DFT results

With an optimally tuned hybrid with spin-orbit coupling, we obtain for In4AsP3 (I-42m) a calculated band gap of 1.09 eV.
Calculations on orthorhombic Ra2PuN3 (Cmcm) with HSE06 yield a calculated band gap of 0.89 eV.
With HSE06, we obtain for trigonal La2S2Te (P-3m1) a calculated band gap of 2.62 eV.
Calculations on orthorhombic CuPS (Pnma) with LDA yield a calculated band gap of 0.00 eV.
Calculations on tetragonal Be8CoIrAl2 (P-4m2) (+1% [100] uniaxial strain) with HSE06 (remark: doubtful: the k-points may have missed a band edge, or a crossing of bands) yield a calculated band gap of 0.67 eV.
With HSE06, we obtain for La2AgBiS5 (Pnma) a calculated band gap of 1.91 eV.
In experiments on Al2SiO5 (Pnma), the band gap is 9.1 eV (single crystal, XPS valence edge plus core-level electron energy loss onset). Calculations on monoclinic Al2SiO5 (C2/c) with HSE06 yield a calculated band gap of 8.00 eV.
Calculations on EuIr2P2 (P3221) with HSE06 yield a calculated band gap of 0.70 eV.
With PBE0, we obtain for scheelite SrWO4 (I41/a) a calculated band gap of 6.95 eV.
Calculations on orthorhombic BaInNb2N5 (P2_12_12_1) with r2SCAN yield a calculated band gap of 2.25 eV.
With sX-LDA, we obtain for cubic La3ScO (Pm-3m) a calculated band gap of 0.00 eV.
Calculations on rhombohedral calcium arsenate (R-3c) with HSE06 yield a calculated band gap of 4.77 eV.
Experiment gives Na2ZnGe2S6 (Cc) a band gap of 3.25 eV. Calculations on monoclinic Na2ZnGe2S6 (Cc) (based on the r2SCAN crystal structure) with QSGW with the vertex yield a calculated band gap of 4.50 eV.
With r2SCAN, we obtain for orthorhombic ordered ThSe0.25S0.75 (Cmmm) a calculated band gap of 0.00 eV.
Calculations on triclinic KHC4O4Cl2 (P1) with HSE06 yield a calculated band gap of 4.43 eV.
With HSE06, we obtain for orthorhombic ErAsTe (Pnma) (remark: 4f levels left out) a calculated band gap of 0.54 eV.